Calculated properties

DFT (r2SCAN) predicts that AcSbTe (Cmce) has a plasmonic quality −ε1/ε2 at 633 nm of 0.00, a reflectance at 633 nm of 42 % and a transmittance of daylight through a film 10 nm thick of 63 %.
DFT (r2SCAN) predicts that GdIr (Fm-3m) has a volume of 23.0 Å³/atom.
r²SCAN+rVV10 gives HP-Bi2O3 (P31c) a net magnetic moment of 0.00 μB/atom.
DFT (PBE) predicts that HP3-silicon disulfide ((001) biaxial strain, ε = -3%) has an energy relative to the unstrained cell of 3.508 meV/atom and a mean in-plane stress, positive in tension of -0.734 GPa.
r²SCAN+rVV10 with independent particles and HSE06's gap, where absorption reaches 1 per μm predicts that TaCaNaS4 (Pnma, No. 62) (remark: by direct transitions alone, 0.08 eV above the indirect gap) has a photon energy at which absorption reaches 1 per μm of 3.67 eV.
DD-r²SCANH with spin-orbit coupling predicts that SnCs2ICl3 (Cm, No. 8) has a computed band gap of 3.01 eV.
DFT (PBEsol) gives zinc-blende InP (F-43m) (+2.4% biaxial strain in the (001) plane, other dimensions held) a lowest optical phonon at the zone centre (negative if imaginary) of 276.8 cm⁻¹.
SevenNet-0 (machine-learned potential) predicts that HgNa2O2 (I4/mmm, No. 139) has a volume of 16.2 Å³/atom. Experimentally, HgNa2O2 (I4/mmm) has a volume of 15.49 Å³/atom (diffraction).
r²SCAN+rVV10 predicts that HgCuSCl (Pbam, No. 55) has a volume of 21.5 Å³/atom.
DFT (PBE) gives RbCaF3 (Pm-3m) a volume of 18.4 Å³/atom. Measurements on it find a volume of 17.56 Å³/atom (diffraction).
DFT (PBEsol) gives AlSc2 (P63/mmc, No. 194) (remark: doubtful) a phonon-limited resistivity at 300 K of 79.2 μΩ cm.
DFT (r2SCAN) gives Zr3La2O9 (P-3c1, No. 165) a density of 5.63 g/cm³ and a cohesive energy of 7.30 eV/atom.
DFT (PBEsol) predicts that delafossite CuAlO2 (R-3m) (remark: doubtful) has a lattice thermal conductivity along the c axis at 300 K of 72.42 W/(m K). When CuAlO2 (R-3m) is measured, the thermal conductivity is 3.5 W/(m K) (delafossite, 298 K).
r²SCAN+rVV10 predicts that CoErSi2 (I41/amd, No. 141) has a formation energy of -0.78 eV/atom.
r²SCAN+rVV10 predicts that Ni2KO3 (R-3m, No. 166) (remark: the magnetic order is undecided) has a net magnetic moment of 0.00 μB/atom.
the learned potential PET-MAD, at its own relaxed structure and not DFT's predicts that Cd2SrBaS4 (Pmc21, No. 26) has a volume in a learned potential, at its own relaxed structure of 25.77 Å³ per atom, a formation energy in a learned potential, at its own relaxed structures of -1.613 eV per atom and an energy above rivals in a learned potential, at its own relaxed structures of 35 meV per atom.
r²SCAN+rVV10 gives TiBaTe3 (Pnma, No. 62) a formation energy of -1.30 eV/atom.
r²SCAN+rVV10 predicts that AgBaTeCl (P4/nmm, No. 129) has a density of 5.92 g/cm³, an energy above competing phases of 2 meV/atom and a cohesive energy of 4.01 eV/atom.
DFT (r2SCAN) gives Be3MgO4 (Pmn21, No. 31) a density of 3.03 g/cm³, an energy above competing phases of 77 meV/atom and a cohesive energy of 5.96 eV/atom.
DFT (r2SCAN) predicts that OsNb (Pm-3m, No. 221) has a density of 14.71 g/cm³, an energy above competing phases of 92 meV/atom, a cohesive energy of 7.43 eV/atom and a states at Fermi level of 1.03 per eV per atom.
DD-r²SCANH with spin-orbit coupling predicts that antimony trichloride (SbCl3) (P63/m, No. 176) has an excess of the least direct gap over the band gap by DD-r2SCANH of 0.37 eV.
PET-OMat-S (machine-learned potential) predicts that hcp cadmium (P63/mmc, No. 194) (under 4 GPa pressure) has a lowest optical phonon at the zone centre (negative if imaginary) of 67.52 cm⁻¹.
DFT (r2SCAN) predicts that LiTaWO6 (R3) (remark: without LO-TO splitting) has a highest zone-center phonon frequency of 989 cm-1.
r²SCAN linear response, Monte Carlo predicts that Ni2PdO3 (P-3m1) has a Néel temperature by linear response of 576 K.